Simulation summary

We ran GGA-PBEsol on a neutral H interstitial in SrSe (space group I4/mmm) (under +3% of biaxial strain in the (001) plane, 32-atom cell) and found that its displacement d$_{max}$ of the most displaced host atom is 0.066 Å. We ran r²SCAN on Al1 Cs1 F6 Mg1 (space group Imma) and found that its cesium p-band centre (occupied states only) is -4.38 eV and its DOS gap ΔE above the Cs p-derived band is 0.00 eV. We ran r²SCAN on Cd1 Ge1 Li2 (space group Fm$\bar{3}$m) and found that its B$_0$ is 45 GPa. When KNi3CrO8 (space group Cm) is calculated with r²SCAN, the mean atomic volume is 10.0 Å3/atom. When Pu (space group I4/mmm) is calculated with GGA-PBE, the total magnetic moment per atom is 0.00 Bohr magnetons per atom. When Br2 Sb1 (space group I4/mcm) is calculated with r2SCAN+rVV10, the total magnetic moment per atom is 0.00 Bohr magnetons per atom. We ran r2SCAN+rVV10 on Fr1 H1 (space group Fm$\bar{3}$m) and found that its total magnetic moment per atom is 0.00 Bohr magnetons per atom. When Ba1 Sn4 Te5 (space group I4/m) (temperature: 600) is calculated with PET-MAD, anharmonic (SCPH), on a structure that the potential relaxed and DFT didn't, the minimum static SCPH frequency in the supercell at 600 K with a machine-learning interatomic potential is 11 1/cm, the static-limit frequency of the lowest-lying mode that doubles the unit cell, from SCPH at 600 K with a machine-learned force field is 13 1/cm, the static-limit frequency of the softest q = 0 optical phonon at 600 K from SCPH with a machine-learned force field is 11 1/cm, the static ω(Γ) of the lowest optical mode, if IR-active, at T = 600 K (SCPH, MLIP) is 11 1/cm, the SCPH anharmonicity score at 600 K computed with a machine-learned interatomic potential is 0.57 and the mean atomic volume at 600 K by SCPH with a machine-learned force field (MLFF) is 36.52 Å3/atom. We ran r²SCAN on a (0001)-oriented surface of Bi2 Li1 Te4 (space group R$\bar{3}$m) and found that its surface energy σ is 0.07 J m-2. When Cd1 O3 Po1 (space group Cc) is calculated with r2SCAN+rVV10, the decomposition energy (negative if stable) is 26 meV/atom. In experiments on In0.5Ga0.5P (alloy, F-43m), the band gap is 1.9 eV (298 K, direct, disordered, lattice-matched to GaAs, spectroscopic ellipsometry). When CuAu-type In$_{0.5}$Ga$_{0.5}$P is calculated with HSE06@PBE, the computed lowest direct band-gap energy E$_{dir}$ is 1.752 eV. When Mg2Ni3Ge (space group R-3m) is calculated with r²SCAN, the mean atomic volume is 13.4 Å3/atom. We ran r2SCAN+U on Cr1 Cu3 F12 (space group C2/c) and found that its formation energy from the elements is -2.02 eV per atom. Measurements on C1 I4 (cubic) find a density of 4.34 g/cm³ (293 K). When C1 I4 (space group I$\bar{4}$2m) is calculated with r2SCAN+D4, the crystallographic density D$_x$ is 4.55 g/cm³ and the decomposition energy (negative if stable) is 549 meV/atom. In the lab, HfN (Fm-3m) shows a plasma energy of 8.09 eV (film, 295 K, Drude-Lorentz fit to published optical spectra). We ran r²SCAN on rock-salt HfN and found that its N(E) within ~0.2 eV of E$_F$ is 0.300 states/eV per atom, its Fermi-surface average of v$_F$ is 11.06 10⁵ m/s, its direction-averaged ω$_p$ is 9.329 eV and its direction-averaged resistivity scaling figure of merit (ρ$_{0λ}$) is 6.589 10⁻¹⁶ Ω m². We ran r²SCAN on Li1 Po3 Sr1 (space group Cmcm) and found that its mean atomic volume is 33.7 Å3/atom.